DFT results

With r2SCAN+rVV10, we obtain for hexagonal TiS₂ in P6₃/mmc, hexagonal an effective mass of holes in the a–b plane of 0.17 m_0 and a c-axis hole effective mass of 5.9 m_0.

Calculations on orthorhombic Eu₂Ir₃Ga₉ in Cmcm, orthorhombic with DFT-r2SCAN yield a magnitude of ms(Eu) with SOC of 6.66 μB.

With DFT-PBEsol, we obtain for layered LiNiO₂ in R3̄m, rhombohedral a mean atomic volume of 8.2 Å3/atom.

With r2SCAN+rVV10 and HSE06, we obtain for monoclinic Ag₂GeF₈ in C2/m, monoclinic a highest polar longitudinal optical phonon frequency of 665 1/cm.

With DFT-r2SCAN, we obtain for tetragonal Cu₁₅Ti₂V₃S₂₀ in P4̄2m, tetragonal a minimum V–S interatomic distance of 2.20 angstrom, a minimum Ti–S interatomic distance of 2.26 angstrom and a minimum Cu–S interatomic distance of 2.28 angstrom.

With DFT-r2SCAN, we obtain for HfTa4Nb2 in Ama2 a mean Hf Bader volume of 15.8 Å³, a mean Ta Bader volume of 20.4 Å³ and a mean Nb Bader volume of 17.4 Å³.

With DFT-HSE06, we obtain for NdGaO3 in Pnma (remark: 4f levels left out) a calculated minimum direct energy gap of 5.68 eV. In the lab, it shows a smallest direct gap of 6.29 eV (generalized ellipsometry).

Calculations on orthorhombic Ti₃Rh₆In₂Sn in Immm, orthorhombic with DFT-r2SCAN yield an E_form of -0.78 eV/atom.

Calculations on N on O's site in Bi2Si3O9 in P63/m (site 12i at 0.08 0.66 0.61) with r2SCAN with HSE06 band edges yield a free-to-bound emission linewidth at 300 K (electron capture in charge state 0) of 0.75 eV.

Calculations on MgMnCl4 in R-3m with r2SCAN+U+rVV10 yield a principal EFG component Vzz at the Mg site of 0.32 ×10²¹ V/m², a ηQ(Mg) of 0.00, a Mg quadrupolar coupling magnitude of 1.52 MHz, a highest nuclear quadrupole resonance frequency of magnesium of 0.456 MHz, a principal EFG component Vzz at the Mn site of 0.56 ×10²¹ V/m² and a ηQ(Mn) of 0.00.

With r2SCAN with HSE06 band edges, we obtain for the V_{Bi} defect in tetragonal NdBi₂O₄Br in P4/mmm, tetragonal a zero-phonon line (ZPL) for electron capture at q = +1 of 1.20 eV, a Franck–Condon shift for electron capture at charge +1 of 1.36 eV, an average phonon energy for electron capture in charge state +1 of 86 meV and a classical barrier for nonradiative electron capture in the +1 charge state of 0.00 eV.

Calculations on Hf3Au2Al in Fd-3m with DFT-r2SCAN yield a number of electrons in occupied 5d states per Hf atom of 3.1, a centroid of the occupied Hf 5d PDOS (EF = 0) of -2.14 eV, a number of electrons in occupied 5d states per Au atom of 9.4, a centroid of the occupied Au 5d PDOS (EF = 0) of -5.91 eV, a number of electrons in occupied 3p states per Al atom of 2.7 and a centroid of the occupied Al 3p PDOS (EF = 0) of -3.65 eV.

Calculations on LiSrLaS3 in Pnma with DFT-HSE06 yield a calculated minimum direct energy gap of 2.81 eV and a bandgap calculated with spin–orbit coupling (SOC) of 2.79 eV.

With r2SCAN+U, we obtain for LiNbO3-type MnSnO₃ (at 300 K) a cubic-to-harmonic force ratio in percent at classical thermal displacements of 15, a percentage contribution of four-phonon processes to the scattering of heat-carrying phonons of 6 and a tunnelling contribution as a percentage of thermal conductivity of 3.

Calculations on rhombohedral InGaCdO₄ in R3m, rhombohedral (on the lattice of InGaZnO4) with GW (G0W0@r2SCAN) yield a calculated bandgap of 2.63 eV.

Calculations on monoclinic ordered LiAlSe₁.₅Te₀.₅ in C2, monoclinic with DFT-r2SCAN yield an average electron effective mass of 0.37 m_0.

With HSE06+SOC, we obtain for AlSb/In₀.₁₂₅Ga₀.₈₇₅Sb, (001) orientation, at the in-plane lattice constant of In₀.₁₂₅Ga₀.₈₇₅Sb a conduction band offset ΔEc (positive if lower in the first layer) of -0.644 eV, a valence band offset ΔEv (positive if lower in the second layer) of -0.477 eV, a calculated energy gap of the first layer of 1.537 eV and a calculated energy gap of the second layer of 0.416 eV.

With DFT-r2SCAN, we obtain for tetragonal Zr₂MnIr₂NiAl₂ in P4̄m2, tetragonal a mean atomic volume of 15.0 Å3/atom.

Calculations on cubic Ba₃CaCu in Pm3̄m, cubic with DFT-r2SCAN yield a calculated bandgap of 0.00 eV.

Calculations on KTlPu2Cl8 in P2/m with r2SCAN+rVV10 yield an energy above the convex hull of 50 meV atom⁻¹, a cohesive energy (E_coh) of 4.01 eV/atom and a mass density of 5.03 g/cm^3.

With r2SCAN+rVV10, we obtain for rhombohedral NaGdTeS in R3m, rhombohedral a conduction-band effective mass parallel to the ab plane of 0.68 m_0 and an electron effective mass along c of 0.79 m_0.

Calculations on orthorhombic V₃BN in Pnma, orthorhombic with r2SCAN with the coupling to phonons yield a γ (r2SCAN, with SOC correction if any) of 8.76 mJ/(mol K²).

Calculations on B2 ScMg with DFT-r2SCAN (remark: metallic, and in good metals electrons carry most of the heat) yield a B/G ratio of 1.64, a longitudinal sound velocity of 6.18 km s⁻¹, a transverse sound velocity of 3.58 km s⁻¹, an average elastic wave velocity vm of 3.98 km s⁻¹, a ΘD of 414 K and a κ_min of 0.91 W/(m K).

Calculations on the V 2p3/2 XPS peak of tetragonal GdVO₄ in I4₁/amd, tetragonal with DFT-HSE06 yield a VBM-referenced binding energy (BE) of 513.87 eV.